DFT results

According to GGA-PBEsol, zinc-blende ZnSe (F4̄3m) (+1% (001) biaxial strain) has a shear modulus (Hill average) of 28.66 GPa, a Young's modulus (Hill average) of 74.75 GPa, an energy relative to the unstrained cell of 0.798 meV/atom, a mean in-plane stress, positive in tension of 0.714 GPa and a Poisson's ratio (Hill average) of 0.304. Measurements on unstrained ZnSe (F-43m) find a shear modulus of 29.1 GPa, a Young's modulus of 70.97 GPa and a Poisson's ratio of 0.28 (polycrystal, CVD).

At the r²SCANh level, LiSrP (P6̄m2) shows a computed band gap of 1.62 eV.

At the rSCAN level, ordered BeTe₀.₂₅Se₀.₇₅ (P4̄3m) shows a computed band gap of 2.45 eV.

According to GGA-PBE, Y₃Rh₈B₈ (C222) has a volume of 14.9 Å³/atom.

At the G0W0 with spin-orbit coupling level, NaCaYF₆ (P3) shows a computed band gap of 12.13 eV.

According to GGA-PBE, α-Ta2C (P-3m1) has a density of 14.83 g/cm³, an energy above competing phases of -112 meV/atom, a cohesive energy of 8.66 eV/atom and a states at Fermi level of 0.22 per eV per atom. In experiments on it, the density is 15 g/cm³. In experiments on Ta2C (hexagonal), the cohesive energy is 8.58 eV per atom (atomization energy from thermochemical data at 298 K).

According to GGA-PBEsol, LaGa₂ (P6/mmm) has an elastic constant C13 of 39.81 GPa, an elastic constant C33 of 105.4 GPa, an elastic constant C44 of 59.89 GPa, a Poisson's ratio (Hill average) of 0.195, a longitudinal speed of sound in a polycrystal of 4.722 km/s and a transverse speed of sound in a polycrystal of 2.907 km/s.

At the GGA-PBE level, Nb₂HTe₄ (R3m) shows a computed band gap of 0.00 eV.